Values from experiment

- MnSiN2 (Pna21, 16 atoms per cell, 293 K, powder XRD): unit cell volume (experimental) 174.1 Å³
- Ga2O3 (α, corundum, R-3c, hexagonal axes, Z = 6): unit cell volume (experimental) 288.6 Å³